DFT results

compound; space group; case; experiment; method; remark; result
film of Ta(110) [Im-3m] on Zr3GeO8(101) [I-42m], lattice match 2; -; -; -; r2SCAN+rVV10; -; "minimum distance across the interface d_min 2.05 angstrom; interfacial dipole energy 2.07 eV"
KBCl4; P21/m; -; -; r2SCAN+rVV10; -; "elastic tensor component C44 2.0 GPa; elastic tensor component C55 10.9 GPa; elastic tensor component C66 1.8 GPa; elastic tensor component C15 0.2 GPa; elastic tensor component C25 -1.4 GPa; elastic tensor component C35 1.6 GPa"
KCOF3; P-3m1; -; -; r2SCAN+rVV10; -; "ρ_calc 2.16 g cm⁻³; energy relative to the most stable decomposition products 71 meV/atom; cohesive energy per atom 4.47 eV atom⁻¹"
SnPd2SeS2; C2/m; -; -; DFT-r2SCAN; -; ΔH_f -0.4 eV atom⁻¹
AgIn2AlTe4; P3m1; -; -; DFT-r2SCAN; -; "ρ_calc 5.35 g cm⁻³; energy relative to the most stable decomposition products 92 meV/atom; cohesive energy per atom 2.91 eV atom⁻¹; total DOS at the Fermi energy 0.02 per eV per atom"
Cs2KRhF6; Fm-3m; p-type conduction; -; HSE06 + SOC; The holes are so heavy that they may hop rather than move in bands, which the calculation assumes; "S at carrier concentration 1e+18 cm⁻³ and T = 600 K 834 μV K⁻¹; S at carrier concentration 1e+19 cm⁻³ and T = 600 K 636 μV K⁻¹; S at carrier concentration 1e+20 cm⁻³ and T = 600 K 437 μV K⁻¹; S at carrier concentration 1e+21 cm⁻³ and T = 600 K 236 μV K⁻¹"
Ca5N2Se2; C2/m; -; -; DFT-r2SCAN; -; "F_vib including zero-point energy at 50 K 39 meV/atom; F_vib including zero-point energy at 100 K 36 meV/atom; F_vib including zero-point energy at 200 K 21 meV/atom; F_vib including zero-point energy at 298 K -5 meV/atom; F_vib including zero-point energy at 600 K -124 meV/atom; F_vib including zero-point energy at 1000 K -341 meV/atom"
Fe2CoIr6; P-31m; +1.5% (0001) biaxial strain; -; DFT-r2SCAN; -; wavenumber of the lowest-lying optical phonon at the Brillouin zone centre (negative if imaginary) 80.17 cm⁻¹
Nb0.72Ti0.12Bi0.09Zr0.07O2.31 glass; -; -; -; r2SCAN+rVV10; a learned potential made the glass; "volumetric mass density 4.639 g cm⁻³; Young's modulus 69.560 GPa; ⟨CN_cation⟩ 5.567; bond length (mean) 2.002 angstrom; formation energy per atom -2.843 eV atom⁻¹"
AuCuSc2O4; P-6m2; under an applied pressure of 4 GPa; -; DFT-PBEsol; -; computed E_gap 1.9 eV
Mn3Cr3O8; C2/m; -; -; r2SCAN+U; -; "n-type DOS effective mass 2.2 m0; effective density of states in the conduction band at 300 K 8.3e+19 per cm³; E(next same-spin CB) − E(lowest CB) 1.42 eV; hole effective mass 9.2 m0; m_dh* 7.7 m0; VB effective density of states at 300 K 5.4e+20 per cm³"
P4/mmm FePt(100) on Cmcm TiSi2(010); -; -; -; r2SCAN+rVV10; -; minimum distance across the interface d_min 2.34 angstrom
V2Fe2Co; Cmc2_1; -; -; r2SCAN + SOC; -; magnetic polarization J (spin only) 0.59 T
Ba6Te3Se2S; C2/m; -; -; r2SCAN+rVV10; -; "average partial charge on barium by Bader partitioning 1.43 e; average partial charge on tellurium by Bader partitioning -1.40 e; average partial charge on selenium by Bader partitioning -1.45 e; average partial charge on sulfur by Bader partitioning -1.49 e"
CePa4O10; I4/mmm; -; -; DFT-r2SCAN; -; "Ce 5d partial density of states at the Fermi level per eV per Ce atom 0.15; Ce 4f partial density of states at the Fermi level per eV per Ce atom 0.43; Pa 6d partial density of states at the Fermi level per eV per Pa atom 0.17; Pa 5f partial density of states at the Fermi level per eV per Pa atom 1.95; O 2p partial density of states at the Fermi level per eV per O atom 0.030"
Sr3Al2ZrO9; P-3m1; -; -; DFT-r2SCAN; -; density of electronic states at ε_F 0.31 per eV per atom
YInO3 (yttrium indium oxide); P6_3cm; -; volume = 13.86 Å³/atom (diffraction); r2SCANh; -; V/N 14 A^3/atom
LaPdGe; I4_1md; -; -; DFT-PBEsol; -; electronic DOS in a window of about ±0.2 eV centered on the Fermi energy 0.613 states/eV per atom
TaZn2; P6_3/mmc; Ga_Zn (6-fold site), 12.5% Ga-doped; -; HSE12; -; electronic DOS in a window of about ±0.4 eV centered on the Fermi energy 0.265 states/eV per atom
CoGeMoSe6; P6_3mc; -; -; r2SCAN+rVV10; -; V/N 21 A^3/atom
Zr4Pt2N; Fd-3m; -; -; DFT-r2SCAN; -; "real dielectric function ε_1(633 nm) 4.4; absorptive part ε_2 of the complex permittivity for 633 nm light 18"
CaZnOSe; P63mc; -; -; PBEsol+D3; -; effective mass of electrons 0.20 m0
P-6m2 NbN(10-10) on P2/c MgWO4(11-1); -; -; -; r2SCAN+rVV10; this method failed a lab check: work of separation; work of separation W_sep 0.904 J m⁻²
Fm-3m NdS(100) on I-42m Cu2CdSnS4(001); -; -; -; r2SCAN+rVV10; this method failed a lab check: work of separation; work of separation W_sep 1.36 J m⁻²